When CrRhPt2 (space group I-4m2) is calculated with DFT (r2SCAN), the net magnetic moment μ is 0.00 μ_B/atom.
When tetragonal CrFeNi6 (space group P4/mmm) is calculated with DFT (PBEsol), the net magnetic moment μ is 0.82 μ_B/atom.
When orthorhombic Dy3Ni3Cu (space group Cmcm) is calculated with DFT (r2SCAN) (remark: 4f moments left out), the net magnetic moment μ is 0.00 μ_B/atom.
We ran optPBE-vdW on Co3Al2 (space group P4/mmm) (remark: doubtful) and found that its net magnetic moment μ is 0.40 μ_B/atom.
When tetragonal Hf8CoRhZn2 (space group I4/mmm) is calculated with DFT (PBEsol), the net magnetic moment μ is 0.02 μ_B/atom.
When monoclinic CsCrAs2S7 (space group C2) is calculated with hybrid DFT (HSE06) (remark: not the ground state), the net magnetic moment μ is 0.27 μ_B/atom.
We ran DFT (r2SCAN) on fluorite-type CuAl2 (space group Fm-3m) and found that its net magnetic moment μ is 0.00 μ_B/atom.
When monoclinic Sm4AsS3 (space group C2/m) is calculated with DFT (r2SCAN) (remark: 4f moments left out), the net magnetic moment μ is 0.00 μ_B/atom.
We ran DFT (r2SCAN) on tetragonal V5Mn4Co (space group P4/mmm) and found that its net magnetic moment μ is 0.11 μ_B/atom.
We ran r2SCAN+U on GaTiO3 (space group Pca21) and found that its net magnetic moment μ is 0.00 μ_B/atom.
We ran r2SCAN+U on monoclinic vanadyl difluoride (VOF2) (space group Cc) (remark: the magnetic order is undecided) and found that its net magnetic moment μ is 0.25 μ_B/atom.
In experiments on ScCo2Ga (Fm-3m), the saturation moment per atom is 0.125 μB (at 4.2 or 5 K). We ran DFT (r2SCAN) on Heusler ScCo2Ga and found that its net magnetic moment μ is 0.00 μ_B/atom.
When Zr3N4 (space group Pnma) is calculated with r2SCAN+rVV10, the net magnetic moment μ is 0.00 μ_B/atom.
When Ni2SiAs (space group P21/m) is calculated with DFT (r2SCAN), the net magnetic moment μ is 0.00 μ_B/atom.
When orthorhombic Bi4Ti9O18 (space group Pmmm) is calculated with DFT (r2SCAN), the net magnetic moment μ is 0.00 μ_B/atom.
We ran DFT (r2SCAN) on orthorhombic CaBe3O4 (space group Ama2) and found that its net magnetic moment μ is 0.00 μ_B/atom.
When trigonal V8Zn2C3N3 (space group P-3m1) is calculated with DFT (r2SCAN), the net magnetic moment μ is 0.00 μ_B/atom.
We ran vdW-DF-cx on Sc3Al (space group P63/mmc) (remark: the magnetic order is undecided) and found that its net magnetic moment μ is 0.09 μ_B/atom.
We ran r2SCAN+U on Na2PbUBr8 (space group P2/m) and found that its net magnetic moment μ is 0.17 μ_B/atom.
When orthorhombic HfPtCo2Ni2 (space group Imm2) (superlattice with 1/1 periodicity) is calculated with DFT (r2SCAN), the net magnetic moment μ is 0.63 μ_B/atom.
We ran hybrid DFT (HSE06) on monoclinic Y2UC3 (space group C2/m) and found that its net magnetic moment μ is 0.00 μ_B/atom.
We ran hybrid DFT (HSE06) on cubic Fe7Ni (space group Fm-3m) (remark: not the ground state) and found that its net magnetic moment μ is 2.78 μ_B/atom.
When tetragonal Ca3EuBi2O (space group I4mm) is calculated with r2SCAN+rVV10, the net magnetic moment μ is 0.00 μ_B/atom.
When a (11-20)-oriented surface of rhombohedral Mn2AuN (space group R-3m) (5.7-Å-thick slab) is calculated with DFT (r2SCAN), the net magnetic moment μ is 1.60 μ_B/atom.
As measured, BaFeO3 (cubic perovskite, Pm-3m) at ambient pressure has a saturation moment per atom of 0.7 μB (powder, in a saturating field, magnetisation). When cubic BaFeO3 (6 GPa) is calculated with sX-LDA, the net magnetic moment μ is 0.80 μ_B/atom.
We ran DFT (r2SCAN) on cubic Cs2KTiF6 (space group Fm-3m) (-0.75% (111) biaxial strain) and found that its net magnetic moment μ is 0.10 μ_B/atom.
We ran r2SCAN+U on monoclinic Co2IO6 (space group P2/m) and found that its net magnetic moment μ is 0.00 μ_B/atom.
When a (10-11)-oriented surface of hexagonal triiron aluminide (Fe3Al) (space group P6_3/mmc) (9.0-Å-thick slab) is calculated with DFT (r2SCAN), the net magnetic moment μ is 1.97 μ_B/atom.
We ran DFT (r2SCAN) on monoclinic Sc2Zr3C4 (space group C2/m) and found that its net magnetic moment μ is 0.06 μ_B/atom.
We ran DFT (PBEsol) on rhombohedral WNi4 (space group R-3m) (in the unit cell of WPd4) and found that its net magnetic moment μ is 0.42 μ_B/atom.
We ran DFT (LDA) on orthorhombic Cu2MnGeS2Te2 (space group Fmm2) and found that its net magnetic moment μ is 0.61 μ_B/atom.
When hexagonal Ca5CuPb3 (space group P6_3/mcm) is calculated with DFT (r2SCAN), the net magnetic moment μ is 0.00 μ_B/atom.